Calculated properties

Calculations on Al4 Cr3(001) [I4/mmm, tetragonal] (Al-terminated, with Cr and Al beneath) with r²SCAN yield a work function φ of 3.16 eV.

With PBEsol, we obtain for Ti2PdPtZn2In2 [P-4m2] a minimum optical phonon frequency ω_min at the Γ point (imaginary modes negative) of -36.39 cm-1.

With r²SCAN, we obtain for Bi1 F5 Mg1 [P21/c, monoclinic] a Mg NQCC (absolute value) of 5.36 MHz and a highest NQR transition frequency for Mg of 1.53 MHz.

Calculations on Ca3 Ga1 Ni3 [Cmcm, orthorhombic] with r²SCAN yield a density of states at the Fermi energy of 0.52 per eV per atom.

Calculations on O4 Pr1 V1 [I41/amd, tetragonal] with r2SCAN shifted to the HSE06 gap yield an ordinary-ray index of refraction at a wavelength of 589 nm of 1.99 and an index of refraction along c at a wavelength of 589 nm of 2.16.

With r2SCAN+rVV10 shifted to the HSE06 gap, we obtain for Ba1 In2 P2 [R-3m, rhombohedral] a calculated onset energy in excess of the band gap E_g of 0.30 eV, a direct absorption onset at α = 10 μm⁻¹ of 2.04 eV, a direct contribution to the absorption coefficient at 589 nm of 11 per μm and a η_max of an ideal 0.5 μm thick solar cell (direct transitions only) of 18.8 %.

Calculations on D022 ZrAl3 with r²SCAN yield a density of 4.102 g/cm3, an average nearest-neighbor distance of 2.788 angstrom, a lattice parameter a of 3.943 angstrom, a lattice parameter c of 8.969 angstrom and an average of the 12 shortest interatomic distances from the Zr site of 2.920 angstrom. Experiment gives ZrAl3 (tetragonal, I4/mmm) a density of 4.1 g/cm³.

Calculations on YSc2Cu9 [R-3m] with r²SCAN yield a C_abs/V of a small sphere in water (400–700 nm) of 25 μm²/μm³ and a C_abs/V of a small sphere in water (700–1350 nm) of 4.0 μm²/μm³.

With r²SCAN, we obtain for Ba4 Sr5 Zn2 [P2/m, monoclinic] a Ba 5d partial density of states at the Fermi level per eV per Ba atom of 0.74, a Sr 4d partial density of states at the Fermi level per eV per Sr atom of 0.51 and a Zn 3d partial density of states at the Fermi level per eV per Zn atom of 0.003.

With r2SCAN with HSE06 band edges, we obtain for Cu vacancy in Cu2MgSiS4 [I-42m] (in the growth that favours it most) a defect formation enthalpy with the Fermi energy at midgap of 0.12 eV.

With HSE06, we obtain for a neutral Si-on-Co antisite in Y2RuCoSi2 [P-4m2] (24-atom cell) a N(E) within ~0.4 eV of E_F of 0.457 states/eV per atom.

Calculations on Ta substituting for Hf (site 2 of 2) in Hf2Pt2S3Se5 [P3m1] (1 in 8) with vdW-DF-C09 (remark: doubtful: it includes the strain energy of another functional's geometry) yield a ΔE_sub of 2.02 eV.

Calculations on O6 Os1 Sr2 Y1 [P21/c, monoclinic] with r2SCAN, with HSE06's ε∞ yield a highest optical phonon frequency for q → 0 including the nonanalytic term of 784 cm-1 and a zero-frequency birefringence of 0.113.

Calculations on O6 Os1 Sr1 Ti1 [C2, monoclinic] with r2SCAN shifted to the HSE06 gap yield a calculated onset energy in excess of the band gap E_g of 0.09 eV, a direct absorption onset at α = 10 μm⁻¹ of 2.49 eV, a direct contribution to the absorption coefficient at 589 nm of 4.6 per μm and a η_max of an ideal 0.5 μm thick solar cell (direct transitions only) of 22.5 %.

Calculations on Cu2 Mg1 Sn1 Te4 [P-42m, tetragonal] with HSE06 yield a calculated E_g^SOC of 0.00 eV.

Calculations on Lu1 O6 Ta1 Ti1 [P-31c, trigonal] with SevenNet-0 (machine-learned potential) yield a single-crystal elastic constant C44 of 77.84 GPa, a Poisson's ratio from the Hill-averaged bulk and shear moduli of 0.303, a longitudinal sound speed in the polycrystalline material of 5.792 km/s, a transverse acoustic velocity v_T in polycrystalline form of 3.080 km/s and a θ_D from elastic constants of 444.5 K.

With r²SCAN, we obtain for Al3 B16 Li2 Mn3 [P6/mmm, hexagonal] a B_0 of 172 GPa.

Calculations on tin at the tellurium position (Sn_Te) in Cd2 Te3 Zn1 [Cc, monoclinic] with r2SCAN+rVV10, against HSE06's band edges yield a donor ionization energy of 1.61 eV.

Calculations on β-Al0.25In0.5Ga1.25O3/β-In0.25Ga1.75O3 on β-Al0.25In0.5Ga1.25O3(−201) with a dielectric-dependent hybrid+SOC (remark: this method failed a lab check: barrier for holes) yield a valence band lineup (first layer measured from the second layer) of 0.188 eV.

With r2SCAN+rVV10, we obtain for Sb2 Te1 Zn1 [R3m, rhombohedral] a formation energy of -0.18 eV atom⁻¹.

With r²SCAN, we obtain for Cu2C [P-3m1] a net magnetic moment μ of 0.00 μB per atom.

With r²SCAN, we obtain for epsilon-Fe2C [P-31m, trigonal] an unscreened Drude plasma frequency ħω_p of 3.48 eV, a minimum unscreened plasma energy over polarizations of 3.32 eV, a lowest plasmon energy of 12.49 eV, a solar absorptance of an opaque sample of 44 %, a T_vis of a 10 nm film of 24 % and a spectral width of the hyperbolic regime of 0.00 eV.

With r2SCAN with HSE06 band edges, we obtain for fluorine at the selenium position (F_Se) in Cd1 Cu2 S1 Se3 Sn1 [Cm, monoclinic] (4b lattice site, (x, y, z) = (0.14, 0.25, 0.77), growth limit where this defect forms most easily) a defect formation enthalpy with the Fermi energy at midgap of 1.05 eV.

Calculations on As1 O5 Rb1 Ti1 [Pna21, orthorhombic] with r²SCAN yield a lattice parameter a of 13.274 angstrom, a lattice parameter b of 6.700 angstrom and a lattice parameter c of 10.761 angstrom. Measurements on As1 O5 Rb1 Ti1 (Pna21) find a = 13.26, b = 6.677, c = 10.766 Å (295 K, diffraction, on the paper's own axes).

With r²SCAN, we obtain for δ-Ni2Si a u_rms(Ni) along a at 298 K of 0.076 angstrom, a r.m.s. amplitude of vibration of nickel parallel to the b axis at 298 K of 0.073 angstrom, a root mean square atomic displacement (Ni, ∥ c, 298 K) of 0.072 angstrom, a u_rms(Si) along a at 298 K of 0.088 angstrom, a r.m.s. amplitude of vibration of silicon parallel to the b axis at 298 K of 0.065 angstrom and a root mean square atomic displacement (Si, ∥ c, 298 K) of 0.072 angstrom.

With HSE06, we obtain for In2 Te8 Zn5 [C2, monoclinic] a net magnetic moment μ of 0.00 μB per atom.

With r²SCAN, we obtain for Fe1 Mo1 O6 Sr2 [Fm-3m, cubic] a density of 5.72 g/cm3, an E_compound − E_competing phases of -5 meV/atom, an atomisation energy per atom of 5.68 eV atom⁻¹ and a Fermi-level density of states of 0.16 per eV per atom. When Fe1 Mo1 O6 Sr2 (double perovskite, P4/mmm) is measured, the density is 5714 kg/m³, or 5.714 g/cm³.

Calculations on Ba1 Cu2 Sb2 [I4/mmm, tetragonal] with r²SCAN yield a barium electric field gradient (V_zz) of 0.42 ×10²¹ V/m², an EFG asymmetry parameter η at the Ba site of 0.00, a Ba NQCC (absolute value) of 2.37 MHz, a highest NQR transition frequency for Ba of 1.19 MHz, a copper electric field gradient (V_zz) of -0.64 ×10²¹ V/m² and an EFG asymmetry parameter η at the Cu site of 0.00.

With r2SCAN+rVV10, we obtain for Cl1 Ga1 P1 [R-3m, rhombohedral] a calculated smallest direct band-gap energy E_g,dir of 1.22 eV.

Calculations on p-type carriers in Ba1 Sn1 Sr1 [Pnma, orthorhombic] with r2SCAN+SOC (remark: The undoped crystal's own electrons and holes change the coefficient by 10 μV/K or more up to 10¹⁹ per cm³ at 600 K and up to 10²⁰ at 900 K, and the second set's often at heavier doping and lower temperature too. Those values, of which some even have their sign reversed, hang on the gap, and on giving electrons and holes the same relaxation time. r2SCAN usually makes a gap too narrow. HSE06 gives these bands a gap of 0.33 eV) yield a thermoelectric power (TEP) at 900 K with doping of 1e+18 per cubic centimetre of -70 μV/K, a thermoelectric power (TEP) at 900 K with doping of 1e+20 per cubic centimetre of 192 μV/K and a thermoelectric power (TEP) at 900 K with doping of 1e+21 per cubic centimetre of 72 μV/K.

Calculations on the (001) surface of InAlPSb [P21/m] (9.7 Å film) with TASK yield a work function φ of 4.21 eV.

Calculations on La7 Ru2 Sn2 [Imm2, orthorhombic] with r²SCAN yield a density of states at the Fermi level with spin-orbit coupling of 0.91 per eV per atom.